Simulation summary

Y3BeGe2 [Pnma], (101) surface; r²SCAN+rVV10; E_surf: 1.3 J m-2
tetragonal Cu3AsS4; r²SCANh; enthalpy of formation: -0.3 eV per atom; vs observed: Cu3AsS4 (Pmn21): formation enthalpy = -172.2 kJ/mol, or -0.2231 eV/atom (powder, 298 K, EMF)
AgIn3P2Se2 [P-4m2]; DFT (LDA); theoretical HOMO-LUMO energy gap ΔE_HL: 0.000 eV
Pd4Pt3Zn2 intermetallic [C2/m]; DFT (r2SCAN); Pd-4d N(E_F) per eV per Pd atom: 0.86; Pt-5d N(E_F) per eV per Pt atom: 1.10; Zn-3d N(E_F) per eV per Zn atom: 0.012
Na2Te2O5 [C2/c], Na on Te's site, site 8f at 0.06 0.5 0.18, in the growth that favours it most; r²SCAN with HSE06 band edges (remark: further charges may be stable); formation energy E_f of the defect with charge +1 for a Fermi level at the top of the valence band: 1.28 eV; formation energy E_f of the defect with charge -1 for a Fermi level at the top of the valence band: 3.91 eV; formation energy E_f of the defect with charge -2 for a Fermi level at the top of the valence band: 5.69 eV; formation energy E_f of the defect with charge -3 for a Fermi level at the top of the valence band: 8.70 eV
P-3m1 La2O3(01-11) on P21/c Bi2O3(010); r²SCAN+rVV10; work per unit area to separate the interface into two free surfaces: 0.622 J m-2; shortest film–substrate distance: 2.27 Å; interface dipole potential: -0.343 eV
Cu3MoS4 [P-43m]; DFT (r2SCAN); sulfur electric field gradient (EFG) asymmetry parameter: 0.00; S quadrupolar coupling constant C_Q (absolute value): 1.27 MHz; highest nuclear quadrupole resonance frequency of sulfur: 0.636 MHz
SrCa5Pd6 intermetallic [Immm]; DFT (r2SCAN); mean Bader charge on strontium atoms: 1.28 e; mean Bader charge on calcium atoms: 1.34 e; mean Bader charge on palladium atoms: -1.33 e
C12H32Cl2CuN4O8 [P-1]; r²SCAN+rVV10; E_VBM − E_VBM(opposite spin): 1.52 eV; energy of the other spin channel's band edge above the conduction band minimum: 3.08 eV
Al2B5 (aluminum boride) [C2/m]; DFT (r2SCAN); enthalpy of formation: 0.0 eV per atom
NiIr3B3 (nickel iridium boride) [R-3]; DFT (r2SCAN); elastic constant C15: 39.2 GPa
TaCoNi6 intermetallic [P4/mmm]; DFT (r2SCAN); size of the spin moment per cobalt atom with spin-orbit interaction included: 2.15 μB
BiCuO3 (bismuth copper oxide) [P2_1/c]; DFT (r2SCAN); square root of the a-axis mean-square displacement of O at 298 K: 0.094 Å; u_rms(O) along b at 298 K: 0.094 Å; O c-axis RMS displacement at 298 K: 0.117 Å
KAlVCl6 (potassium aluminum vanadium chloride) [P-31c]; r²SCAN+U+rVV10; ab-plane effective electron mass: 46 m₀
BaNi2Ge2 (barium nickel germanide) [Cmcm]; DFT (r2SCAN); Ni quadrupolar coupling constant C_Q (absolute value): 11.9 MHz; highest nuclear quadrupole resonance frequency of nickel: 6.01 MHz; zz component of the Ge electric-field-gradient tensor in its principal axis system: 10.2 ×10²¹ V/m²; germanium electric field gradient (EFG) asymmetry parameter: 0.42; Ge quadrupolar coupling constant C_Q (absolute value): 48.5 MHz; highest nuclear quadrupole resonance frequency of germanium: 7.97 MHz
CrNi6Sb (chromium nickel antimonide) [P4/mmm], neutral missing Cr atom, 32-atom cell; DFT (r2SCAN); highest spin moment of any atom: 2.634 μB